Computed values

Compound & Symmetry & Case & Theory & Remark & Result & expt. \\
\hline
C8H16N2O8S2 & P-1 & at 4 GPa & rVV10 & - & cell volume per atom 8.0 Å³ per atom & C8H16N2O8S2 (P-1) at ambient pressure: volume = 9.32 Å³/atom (295 K, diffraction) \\
orthorhombic La2Ta3O8S2 & No. 58 & vacant lanthanum site (Va(La)), 4g site at (0.21, 0.34, 0), under growth conditions most favorable to the defect & r²SCAN with HSE06 band edges & - & formation energy (charge -1, Fermi level at VBM) 1.15 eV & - \\
CaYbI4 & P2/m & - & r²SCAN+rVV10 & - & ΔE(VB1–VB2) 0.00 eV & - \\
orthorhombic Zn2SnGeN4 & No. 31 & negative charge carriers (e⁻) & r²SCAN + SOC & - & S (300 K, doping 1e+18 cm⁻³) -242 μV/K; S (300 K, doping 1e+19 cm⁻³) -88 μV/K; S (300 K, doping 1e+20 cm⁻³) -25 μV/K & - \\
trigonal Na2PtC2 & No. 164 & - & r2SCAN & - & me* (DOS) 0.48 mₑ; Nc at 300 K 8.3e+18 per cm³; splitting between the lowest and second-lowest conduction bands 2.01 eV; effective mass of a hole (m*h) 0.53 mₑ; density of states effective mass of holes 3.8 mₑ; effective density of states in the valence band at 300 K 1.9e+20 per cm³ & - \\
orthorhombic Al3InPAsSb2 & No. 38 & - & r²SCAN+D3(BJ) & - & lowest zone-centre optic mode frequency (negative when imaginary) 54.51 cm^-1 & - \\
Y2MgRu2 & P4/mbm & - & r2SCAN & - & bare intraband plasma frequency ħω_p 2.64 eV; lowest principal unscreened plasma frequency 2.30 eV; energy of the lowest plasmon mode 12.49 eV; solar absorptance αs (opaque) 42 %; visible light transmittance of a 10 nm film 17 %; hyperbolic window width 0.00 eV & - \\
monoclinic CaLaMnMoO6 & No. 7 & - & r²SCAN+U & - & me* (DOS) 6.8 mₑ; Nc at 300 K 4.4e+20 per cm³; energy distance to the next-lowest conduction band with the same spin orientation 0.00 eV; effective mass of a hole (m*h) 2.9 mₑ; density of states effective mass of holes 6.2 mₑ; effective density of states in the valence band at 300 K 3.9e+20 per cm³ & - \\
orthorhombic ScAsS3 & No. 62 & vacant arsenic site (Va(As)) & r²SCAN+rVV10 with HSE06 band edges & - & transition level (+/-) above Ev 0.88 eV; transition level (+/-) below Ec 0.71 eV; transition level (-/3-) above Ev 1.32 eV; transition level (-/3-) below Ec 0.27 eV & - \\
orthorhombic IrCuAl2(001) surface & No. 67 & half a layer of Cu termination above Al & r2SCAN & - & outward shift δz of outer Cu atoms with respect to mid-slab -0.25 Å & - \\
Rb4Na2BiP & P-6m2 & - & r²SCAN+rVV10 shifted to the HSE06 gap & - & calculated absorption edge offset above Eg 0.39 eV; direct absorption onset at α = 10 μm⁻¹ 1.86 eV; α_direct at λ = 589 nm 30 per μm; limiting efficiency of a 0.5-micrometre-thick solar cell based on the direct absorption spectrum 10.0 % & - \\
orthorhombic WTe2(001) on cubic NaI(110) & - & - & r²SCAN+rVV10 & this method failed a lab check: work of separation & work of separation per unit area 0.21 J m⁻² & - \\
tetragonal V2Mn & No. 139 & - & r2SCAN & - & average Bader volume per V atom 11.4 Å3; average Bader volume per Mn atom 14.2 Å3 & - \\
hexagonal NaScSnN2 & No. 186 & - & r²SCAN+rVV10 & - & cell volume per atom 15.3 Å³ per atom & - \\
cubic VCoAs & No. 216 & - & r2SCAN & - & calculated band gap of the insulating spin channel 1.15 eV & - \\
monoclinic Ca4AgAu2 & No. 8 & - & r2SCAN & - & formation energy -0.57 eV/atom & - \\
tetragonal La8Bi5Te & No. 82 & - & r²SCAN+rVV10 & - & calculated Eg^SOC 0.00 eV & - \\
Li4PbO4 & Cmcm & (110) surface, ending in Li over 2 Li, from the bulk band edges & r2SCAN & - & surface IP 5.37 eV & - \\
rhombohedral bismuth triiodide & No. 148 & - & r²SCAN + SOC & - & Seebeck coefficient at zero doping and 900 K with 1/τ(E) ∝ DOS(E) -799 μV/K & - \\
cubic SrPbFeNbO6 & No. 216 & - & LDA+SOC & not the ground state & magnetization M 0.41 μB/atom & - \\
cubic W2ZnO4 & No. 227 & - & r2SCAN & - & a 8.523 Å; density 10.66 g/cm3; nearest-neighbor distance averaged over all atoms 1.936 Å & - \\
rhombohedral La6RhIr2N & No. 146 & - & r2SCAN & - & bare intraband plasma frequency ħω_p 0.86 eV; lowest principal unscreened plasma frequency 0.73 eV; energy of the lowest plasmon mode 10.96 eV; solar absorptance αs (opaque) 51 %; visible light transmittance of a 10 nm film 30 %; hyperbolic window width 0.00 eV & - \\
LaPtSi & I41md & - & r2SCAN & - & occupation n_5d per La atom 2.0; DOS-weighted average of E − EF over occupied La 5d states -2.72 eV; occupation n_4f per La atom 0.2; DOS-weighted average of E − EF over occupied La 4f states -1.99 eV; occupation n_5d per Pt atom 8.9; DOS-weighted average of E − EF over occupied Pt 5d states -3.77 eV & - \\
orpiment (arsenic trisulfide) & - & - & BLYP & - & formation energy -0.14 eV/atom & formation enthalpy = -91.6 kJ/mol (orpiment, 298.15 K) \\
triclinic BaGa2GeSe6 (BGGSe) & No. 1 & - & HSE06 & - & calculated minimum vertical gap between the valence and conduction bands 2.86 eV; calculated Eg^SOC 2.69 eV & BaGa2GeSe6 (alloy, R3): band gap = 2.22 eV; BaGa2GeSe6 (trigonal, R3): band gap = 2.22 eV \\
tetragonal LiTlNiF6 & No. 102 & - & r²SCAN+U & - & average net Bader charge per Li atom 0.93 e; average net Bader charge per Tl atom 1.95 e; average net Bader charge per Ni atom 1.51 e; average net Bader charge per F atom -0.73 e & - \\
triclinic K3Os(SO2)(CN)4·H2O & No. 2 & - & r²SCAN+rVV10 & - & effective mass of electrons at an angle of 16° to the normal of the (100) plane 50 mₑ & - \\
monoclinic Cu2ZrS3 & No. 12 & negative charge carriers (e⁻) & r²SCAN + SOC & The undoped crystal's own electrons and holes change the coefficient by 10 μV/K or more up to 10¹⁸ per cm³ at 600 K and up to 10¹⁹ at 900 K, and the second set's often at heavier doping and lower temperature too. Those values hang on the gap, and on giving electrons and holes the same relaxation time. r2SCAN usually makes a gap too narrow & S (300 K, doping 1e+18 cm⁻³) -499 μV/K; S (300 K, doping 1e+19 cm⁻³) -304 μV/K; S (300 K, doping 1e+20 cm⁻³) -131 μV/K; S (300 K, doping 1e+21 cm⁻³) -26 μV/K & - \\
amorphous tantalum silicon oxide (Si/(Ta+Si) = 0.27) & - & - & r²SCAN+rVV10 & a learned potential made the glass; this method failed its lab check; its conductivities tend to be low & harmonic Allen-Feldman heat conductivity at 300 K 0.587 W/m-K; thermal diffusivity D at T = 300 K 0.302 mm²/s & - \\
Mg2LuNbO6 & R3 & - & WC & - & calculated band gap Eg 3.66 eV & - \\
monoclinic ScKS2O8 & No. 12 & - & HSE06 & - & strong-absorption onset (α = 10 μm⁻¹) 6.768 eV; 589 nm reflectivity 4.972 %; refractive index n (λ = 589 nm) 1.574; optical extinction coefficient at a wavelength of 589 nm 0.000; refractive index n (λ = 193 nm) 1.873; optical extinction coefficient at a wavelength of 193 nm 0.003 & ScKS2O8 (phase not stated): refractive index = 1.528 (single crystal, at 589 nm, in the basal plane, crystals regarded as uniaxial positive) \\
tetragonal PtIn5 & No. 140 & - & r2SCAN & - & optical reflectivity R at 450 nm 73 %; optical reflectivity R at 550 nm 75 %; optical reflectivity R at 633 nm 75 %; optical reflectivity R at 650 nm 75 % & - \\